DFT results

## L12 HfPt₃ (Pm3̄m, no. 221)
PBEsol results
atomic volume: 15.8 Å³/atom
expt.: HfPt3 (P63/mmc): volume = 15.83 Å³/atom (diffraction)

## Ta₃TiCo₂ (Fmm2, no. 42)
PBEsol results
atomic volume: 14.8 Å³/atom

## Ir₅Ni (P4/mmm, no. 123)
r2SCAN results
atomic volume: 13.6 Å³/atom

## ordered SrCaMgSb₀.₅As₀.₅P (Cm, no. 8)
HISS results
atomic volume: 26.7 Å³/atom

## ordered YSn₀.₅Ge₀.₅ (Amm2, no. 38), 1 + 1 superlattice
MACE-MPA-0 (machine-learned potential) results
atomic volume: 25.4 Å³/atom

## K₂TaBr₄I₂ (I4/mmm, no. 139)
LDA results
atomic volume: 31.0 Å³/atom

## TiPt₂In (P4/mmm, no. 123)
PBEsol results
atomic volume: 16.5 Å³/atom

## α-NF₃
r2SCAN+rVV10 results
atomic volume: 12.9 Å³/atom

## Mg3Pb3Se5Te (P3m1)
PBEsol results
atomic volume: 32.3 Å³/atom

## CaLaPd₂As₂ (P3̄m1, no. 164), +1.2% uniaxial strain along [11-20]
HSE12s+SOC results
atomic volume: 21.9 Å³/atom

## Ag2SiSe3 (P21/c), -1.2% uniaxial strain along [010]
HSE06 results
atomic volume: 24.9 Å³/atom

## K₂MgGeCl₆ (R3̄, no. 148)
HSE06 results
atomic volume: 26.4 Å³/atom

## In₂B₂As₃Bi (Fmm2, no. 42)
PBEsol results
atomic volume: 21.9 Å³/atom

## Gd₃GaO (Pnma, no. 62)
r2SCAN results
atomic volume: 21.9 Å³/atom

## Ti8In (I4/mmm)
PET-OMat-S (machine-learned potential) results
atomic volume: 17.8 Å³/atom

## ordered Si₀.₅Ge₁.₅N₂O (P1, no. 1), +1.5% biaxial strain in the (001) plane
r2SCAN results
atomic volume: 13.6 Å³/atom

## NaCu₂ZrCl₈ (P1̄, no. 2)
r2SCAN+U+rVV10 results
atomic volume: 23.8 Å³/atom

## YNiIn₂ (Cmcm, no. 63)
r2SCAN results
atomic volume: 20.6 Å³/atom

## Pt₂Mg₃Ag₃ (R3̄m, no. 166), 1 + 1 superlattice
HSE06 results
atomic volume: 16.9 Å³/atom

## LaSbS₃ (P2₁/c, no. 14)
r2SCAN+rVV10 results
atomic volume: 25.7 Å³/atom

## Sc₆ZnIn₅ (Cmmm, no. 65)
r2SCAN results
atomic volume: 21.7 Å³/atom

## Cu3Au-type VPt₃, at 1.5 GPa
PET-OMat-S (machine-learned potential) results
atomic volume: 14.9 Å³/atom
expt.: VPt3 (Pm-3m) at ambient pressure: volume = 14.49 Å³/atom (diffraction)

## HfSSe (P3m1), -2.4% biaxial strain in the (0001) plane
r2SCAN+D3(BJ) results
atomic volume: 22.9 Å³/atom

## ordered CuBSTe₀.₅Se₀.₅ (C2, no. 5)
SCAN+rVV10 results
atomic volume: 16.2 Å³/atom